Computed values

## cadmium cyanamide (space group I-42d), (110) facet
r²SCAN results
surface energy per unit area: 0.4 J/m2

## B2 rubidium iodide
r2SCAN+rVV10 results
incompressibility: 16 GPa
measured: bulk modulus 13.7 GPa (extrapolated to zero pressure, where this structure is unstable, at 300 K, by x-ray diffraction under compression, on a polycrystal)

## RhSbAs (space group P2_1/c)
r²SCAN results
Rh 4d electron count per atom (filled states): 8.3
barycentre of the filled part of the Rh 4d band referenced to the valence band edge Ev: -3.03 eV
Sb 5s electron count per atom (filled states): 1.7
barycentre of the filled part of the Sb 5s band referenced to the valence band edge Ev: -9.27 eV
Sb 5p electron count per atom (filled states): 3.1
barycentre of the filled part of the Sb 5p band referenced to the valence band edge Ev: -3.20 eV

## AgCu2PdF8 (space group C2/m)
r²SCAN results
ρ: 5.32 g/cc

## A-type lanthana, Si-Si pair (Si_La–Si_La)
PBE0 results
binding energy (Si_La^{+} + Si_La^{+} -> (Si_La–Si_La)^{2+}, positive = bound): -0.10 eV
binding energy (Si_La^{-} + Si_La^{+} -> (Si_La–Si_La)^{0}, positive = bound): 0.69 eV

## RbLiZnS2 (space group C2/c), under biaxial strain of +4.5% in the (100) plane
PBEsol results
lowest zone-centre optic mode frequency (negative when imaginary): 39.64 cm⁻¹
average high-frequency dielectric constant: 4.452
polarization-averaged long-wavelength refractive index: 2.110

## Hf4GaC3 (space group P6_3/mmc)
r²SCAN results
formation energy from the elements: -1.0 eV/atom

## AgAuCl4 (space group C2/c), electrons
HSE06 + spin-orbit coupling results
thermoelectric power at 300 K and a carrier density of 1e+18 cm⁻³: -524 uV/K
thermoelectric power at 300 K and a carrier density of 1e+19 cm⁻³: -328 uV/K
thermoelectric power at 300 K and a carrier density of 1e+20 cm⁻³: -149 uV/K
thermoelectric power at 300 K and a carrier density of 1e+21 cm⁻³: -30 uV/K

## Al2(SO4)(OH)3Cl·6H2O (space group C2/c)
r2SCAN+rVV10 results
electric field gradient Vzz at Al: 1.89 ×10²¹ V/m²
EFG asymmetry parameter η at the Al site: 0.55
magnitude of e²qQ/h at the Al site: 6.71 MHz
frequency of the uppermost Al NQR line: 1.91 MHz
electric field gradient Vzz at S: -0.47 ×10²¹ V/m²
EFG asymmetry parameter η at the S site: 0.83

## Cr2Pt5Al (space group Pbam)
r²SCAN results
Pt–Al nearest-neighbor distance: 2.59 Å
Cr–Pt nearest-neighbor distance: 2.67 Å

## BaPdZn3 (space group Imma)
r²SCAN results
net magnetic moment μ: 0.0 μ_B/atom

## Ti2VO5(OH) (space group P2_1/c)
r2SCAN+U results
O–H nearest-neighbor distance: 0.98 Å
Ti–O nearest-neighbor distance: 1.84 Å
V–O nearest-neighbor distance: 1.94 Å